DFT results

At the PBEsol level, YVO4 in I41/amd shows a lattice constant a of 7.108 Å, a lattice constant c of 6.246 Å, a density of 4.290 g/cm³ and a mean distance to the nearest neighbour of 1.806 Å. When YVO4 (I41/amd) is measured, a = 7.119, c = 6.29 Å (X-ray powder diffraction) and the density is 4.22 g/cm³ (298 K).